Simulation summary

At the r²SCAN level, orthorhombic Co₃Ge₂ [Cmcm] shows an E_above_hull of 142 meV atom⁻¹, an E_coh per atom of 4.33 eV atom⁻¹, a DOS at E_F of 0.48 per eV per atom, a bare electronic specific heat coefficient γ of 5.65 mJ/(mol K²) and a D_calc of 8.56 g cm⁻³.

At the r²SCAN level, YCuGa2 [Cmmm] shows an E_above_hull of 10 meV atom⁻¹, an E_coh per atom of 4.01 eV atom⁻¹, a DOS at E_F of 0.45 per eV per atom, a bare electronic specific heat coefficient γ of 4.24 mJ/(mol K²) and a D_calc of 6.63 g cm⁻³.

According to r²SCAN, monoclinic TiTa₂Nb₃ [C2/m] has an E_above_hull of 27 meV atom⁻¹, an E_coh per atom of 6.63 eV atom⁻¹, a DOS at E_F of 1.49 per eV per atom, a bare electronic specific heat coefficient γ of 21.06 mJ/(mol K²), a D_calc of 10.68 g cm⁻³ and a DFT+SOC formation energy of 0.020 eV atom⁻¹.

At the r²SCAN level, inverse spinel magnesium gallium oxide (MgGa2O4) [Imma] shows a C_V at 50 K of 9.1 J/(mol K), a C_V at 100 K of 37.8 J/(mol K), a C_V at 200 K of 94.5 J/(mol K), a C_V at 298 K of 126.7 J/(mol K), a C_V at 600 K of 159.6 J/(mol K) and a C_V at 1000 K of 168.7 J/(mol K).

According to r2SCAN+rVV10, harmonic, Ba3Ag4 [Immm] has a r2SCAN first phonon gap ω_top/ω_bottom (no gap = 1) of 1.13, a r2SCAN ZPE of 13.9 meV atom⁻¹ and a r2SCAN phonon entropy S_ph(298 K) of 367.5 J/(mol K).

According to r²SCAN, hexagonal ScHfN₂ [P6₃/mmc] has an E_above_hull of 81 meV atom⁻¹, an E_coh per atom of 7.02 eV atom⁻¹, a DOS at E_F of 0.26 per eV per atom, a bare electronic specific heat coefficient γ of 2.48 mJ/(mol K²), a D_calc of 9.03 g cm⁻³ and a DFT+SOC formation energy of -2.027 eV atom⁻¹.

According to PBEsol+DMFT, hexagonal PdPtGe [P6₃mc] has an electronic specific-heat coefficient γ of 2.211 mJ/(mol K²).

According to PBEsol+DMFT, TiCoNi2 [P4/mmm] (+1% biaxial strain in the (001) plane) has an electronic specific-heat coefficient γ of 19.828 mJ/(mol K²).

At the r²SCAN level, triclinic BiMgO(AsO₄) [P1̄] shows a 50 K vibrational entropy of 13.6 J/(mol K), a 100 K vibrational entropy of 44.0 J/(mol K), a 200 K vibrational entropy of 107.2 J/(mol K), a 298 K vibrational entropy of 160.8 J/(mol K), a 600 K vibrational entropy of 278.4 J/(mol K) and a 1000 K vibrational entropy of 374.4 J/(mol K).

At the PBEsol+DMFT level, orthorhombic NbFeIrNi [Pmmm] (-1.5% biaxial strain in the (001) plane) shows an electronic specific-heat coefficient γ of 17.884 mJ/(mol K²).

At the PBEsol+DMFT level, hexagonal Ta₄Ti₃ [P6/mmm] shows an electronic specific-heat coefficient γ of 31.976 mJ/(mol K²).

According to PBEsol+DMFT, trigonal Co₂Al₂Ga [P3̄m1] has an electronic specific-heat coefficient γ of 15.515 mJ/(mol K²).

According to r2SCAN+U, monoclinic HfV₂F₈ [C2/m] has a C_V at 50 K of 44 J/(mol K), a C_V at 100 K of 111 J/(mol K), a C_V at 200 K of 195 J/(mol K), a C_V at 298 K of 230 J/(mol K), a C_V at 600 K of 262 J/(mol K) and a C_V at 1000 K of 270 J/(mol K).

According to r²SCAN, InSe [I4/mmm] has an E_above_hull of 76 meV atom⁻¹, an E_coh per atom of 3.07 eV atom⁻¹, a DOS at E_F of 0.04 per eV per atom, a bare electronic specific heat coefficient γ of 0.18 mJ/(mol K²) and a D_calc of 6.43 g cm⁻³. As measured, InSe (phase not stated) has a density of 5.55 g/cm³.

At the r2SCAN+rVV10 level, amorphous Si₀.₆₅La₀.₃B₀.₀₅O₁.₈₂₅ (remark: a learned potential made the glass) shows a vibrational entropy (300 K) of 2.08 k_B per atom and a vibrational zero-point energy of 90.9 meV atom⁻¹.

According to PBEsol+DMFT, cubic WMn₂ [Fd3̄m] has an electronic specific-heat coefficient γ of 9.867 mJ/(mol K²).

According to first-order quasi-harmonic phonons in HSE06 (with r2SCAN's k-mesh correction), palmierite-type strontium orthophosphate (Sr3(PO4)2) has an average linear thermal expansion coefficient at 300 K (HSE06) of 17.5 ×10⁻⁶ K⁻¹, a mean linear thermal expansion coefficient from 300 to 1000 K calculated with HSE06 of 18.6 ×10⁻⁶ K⁻¹, an average Grüneisen parameter at 300 K (HSE06) of 1.98, a HSE06 thermal pressure coefficient at 300 K of 4.45 MPa/K, a Reuss bulk modulus B_R at 300 K (HSE06) of 79.8 GPa and a heat capacity at constant pressure at 300 K by HSE06 of 235 J/(mol K). Experiment gives it a bulk modulus of 89.5 GPa (powder, room-temperature synchrotron XRD in multianvil press to 20 GPa).

According to r²SCAN, orthorhombic Ti₂Sn₃ [Cmce] has an E_above_hull of 0.0 meV atom⁻¹, an E_coh per atom of 4.13 eV atom⁻¹, a DOS at E_F of 0.39 per eV per atom, a bare electronic specific heat coefficient γ of 4.65 mJ/(mol K²), a D_calc of 7.17 g cm⁻³ and a DFT+SOC formation energy of -0.301 eV atom⁻¹.

According to r²SCAN, orthorhombic Sr₂PdZn₃ [Pmm2] has an E_above_hull of 10 meV atom⁻¹, an E_coh per atom of 2.42 eV atom⁻¹, a DOS at E_F of 0.56 per eV per atom, a bare electronic specific heat coefficient γ of 7.92 mJ/(mol K²) and a D_calc of 5.37 g cm⁻³.

According to PBEsol+DMFT, trigonal HfTaNb₂C₂ [P3m1] (on the lattice of TiTaNb2C2) has an electronic specific-heat coefficient γ of 8.802 mJ/(mol K²).

According to PBEsol+DMFT, RuCo [Pmma] has an electronic specific-heat coefficient γ of 12.644 mJ/(mol K²).

According to r²SCAN, monoclinic LiVTe₂ [C2/m] has an E_above_hull of 23 meV atom⁻¹, an E_coh per atom of 3.48 eV atom⁻¹, a DOS at E_F of 0.31 per eV per atom, a bare electronic specific heat coefficient γ of 2.92 mJ/(mol K²), a D_calc of 5.54 g cm⁻³ and a DFT+SOC formation energy of -0.784 eV atom⁻¹.

According to r2SCAN+U, PaPu4O10 [I4/m] has an E_above_hull of 1 meV atom⁻¹, a DOS at E_F of 0.46 per eV per atom, a bare electronic specific heat coefficient γ of 16.2 mJ/(mol K²), a D_calc of 11.37 g cm⁻³ and a total DOS at the Fermi energy calculated with SOC of 0.49 per eV per atom.

According to r²SCAN, La2Sc3Ga4 [P21/c] has an E_above_hull of 0.0 meV atom⁻¹, an E_coh per atom of 4.14 eV atom⁻¹, a DOS at E_F of 0.60 per eV per atom, a bare electronic specific heat coefficient γ of 12.69 mJ/(mol K²) and a D_calc of 5.37 g cm⁻³.